Computed values

| Formula | Space group | Method | Remark | ΔE_f [eV per atom] | measured |
|---|---|---|---|---|---|
| LiVPtZn | F-43m, #216 | PET-OMat-S (machine-learned potential) | - | -0.39 | - |
| rock-salt MgS | Fm-3m | rVV10 | - | -1.53 | formation enthalpy -348 kJ/mol (niningerite, 298.15 K) |
| Ca2PdZn2 | Immm, #71 | DFT (PBEsol) | - | -0.45 | - |
| TiNbSiC | P-6m2 | MS2 | - | -0.68 | - |
| ZnAl2SnO6 | P2_1/c, #14 | r2SCAN+rVV10 | - | -2.58 | - |
| Zr3Bi2P | Cmcm, #63 | DFT (PBEsol) | - | -0.74 | - |
| VBO4 | I-4, #82 | DFT (r2SCAN) | - | -2.49 | - |
| Rb3Ag2AuCl6 | C2/m, #12 | hybrid DFT (HSE06) | - | -1.30 | - |
| lutetium oxyhydride | Pnma, #62 | DFT (r2SCAN) | - | -2.46 | - |
| Mn3P2 | P-3m1 | DFT (r2SCAN) | - | -0.53 | - |
| AuTeSe | P3m1, #156 | r2SCAN+rVV10 | - | -0.03 | - |
| CuTaO3 | C2/m, #12 | DFT (r2SCAN) | - | -2.23 | - |
| Cs4MgCdGe2 | C2/m | r2SCAN+rVV10 | doubtful: it includes the strain energy of another functional's geometry | -0.20 | - |
| BaLaZnTaO6 | Pc, #7 | hybrid DFT (HSE06) | - | -2.90 | - |
| Ni7PtSn8 | P-3m1, #164 | hybrid DFT (HSE06) | - | -0.33 | - |
| GaSiAsO5 | Cmcm, #63 | r2SCAN+rVV10 | - | -1.99 | - |
| BaAuGa | Pnma, #62 | DFT (PBEsol) | - | -0.61 | - |
| In3Ga4Sn4 | Amm2, #38 | DFT (r2SCAN) | - | 0.14 | - |
| LaCuAl | P-62m | DFT (r2SCAN) | - | -0.39 | - |
| TiO(CO3) | Pbca, #61 | r2SCAN+rVV10 | - | -2.35 | - |
| Pb2Br3Cl | P3m1, #156 | r2SCAN+rVV10 | - | -1.10 | - |
| Ir3Ni2Cu | P3m1 | DFT (r2SCAN) | doubtful: it includes the strain energy of another functional's geometry | 0.10 | - |
| ScZr3Ru4 | Pmm2, #25 | DFT (r2SCAN) | - | -0.41 | - |
| Al3Co4Si4 | I-43m, #217 | DFT (r2SCAN) | - | -0.05 | - |
| LaZn2 | Fd-3m, #227 | DFT (r2SCAN) | - | -0.35 | LaZn2 (Imma): formation enthalpy -101.1 kJ/mol (powder, 298 K, solution calorimetry in liquid tin) |
| molybdenum trichloride | P6_3/mcm, #193 | r2SCAN+U+rVV10 | - | -1.26 | MoCl3 (phase not stated): formation enthalpy -92.5 kcal/mol (298 K) |
| CaNi2GeN | Cmcm | DFT (r2SCAN) | - | -0.54 | - |
| MgHf2B6 | P6/mmm, #191 | hybrid DFT (HSE06) | doubtful: it includes the strain energy of another functional's geometry | -0.76 | - |
| Y2PtCu3Ge4 | P-4m2 | DFT (r2SCAN) | - | -0.60 | - |
| CuMoO2 | R-3m | r2SCANh | - | -1.29 | - |
| Ba2Zn3Ga4Al | P-4m2 | DFT (r2SCAN) | - | -0.40 | - |
| Pd2Si | Fm-3m | RPA@r2SCAN | - | -0.56 | Pd2Si (P-62m): formation enthalpy -240 kJ/mol (298 K) |